Q: What does r2SCAN give for NiI (space group P-3m1) (remark: the magnetic order is undecided)?
A: The maximum local magnetic moment is 0.88 Bohr magnetons, the saturation magnetization is 0.00 T, the magnitude of the spin polarisation P at the Fermi energy is 0.0 % and the energetic preference for ferromagnetism over the lowest-lying alternative ordering is -0.5 meV per magnetic atom.

Q: What does PBEsol give for orthorhombic calcium bromide?
A: The ρ is 3.466 g/cm3, the average nearest-neighbor distance ⟨dNN⟩ is 2.870 angstrom, the lattice constant a is 6.502 angstrom, the lattice parameter b is 6.851 angstrom, the c lattice constant is 4.300 angstrom and the Br-site bond length averaged over the 3 nearest neighbours is 2.877 angstrom.
Measurements on CaBr2 (Pnnm) find a density of 3.35 g/cm³ (298 K) and a = 6.584, b = 6.871, c = 4.342 Å (diffraction, on the paper's own axes).